1. Cs4B6Bi5Sb6 [R3]: HSE computed VBM–CBM gap 0.70 eV
2. Hf2FePdBi2 [I-42d]: HSE computed VBM–CBM gap 1.02 eV
3. Ca3MgN [Pm-3m]: r²SCAN computed VBM–CBM gap 0.00 eV
4. AuIn5Se8 [P-42m]: HSE computed VBM–CBM gap 0.91 eV
5. IrPtSi2 [Pmc2_1], SL with (m, n) = (1, 1): HSEsol computed VBM–CBM gap 0.00 eV
6. Rb2Cu2SSe [Amm2]: HISS+SOC computed VBM–CBM gap 3.03 eV
7. LiTaCl6 [P-31m]: HSE computed VBM–CBM gap 3.76 eV
8. Hf2CS [R-3m], using the Hf2CSe cell parameters: WC computed VBM–CBM gap 0.00 eV
9. KMgP [P4/nmm]: Hartree-Fock computed VBM–CBM gap 8.11 eV
10. C10H2Cl2O2S2 [P2_1/c], pressure: 4 GPa: HSE06+D3(BJ) computed VBM–CBM gap 1.06 eV
11. BeAg2TiSe4 [I-4], pressure: 1 GPa: HSE computed VBM–CBM gap 1.99 eV
12. Na2AlGaS4 [I-4]: HSE computed VBM–CBM gap 4.28 eV
13. MgCd2S3 [Cmc2_1]: GW (G0W0@r2SCAN) computed VBM–CBM gap 3.39 eV
14. β-As2Te3, +1.6% (0001) biaxial strain, out-of-plane dimension fixed: HSE06+D3(BJ) computed VBM–CBM gap 0.27 eV [observed: unstrained As2Te3 (monoclinic, C2/m): band gap = 1.0 eV (0 K)]
15. SrCoO2Br [Cmcm]: HSE computed VBM–CBM gap 3.53 eV
16. FeAl [Pnma]: AM05 computed VBM–CBM gap 0.00 eV [observed: FeAl (Pm-3m): band gap = 0 eV (metallic, no gap)]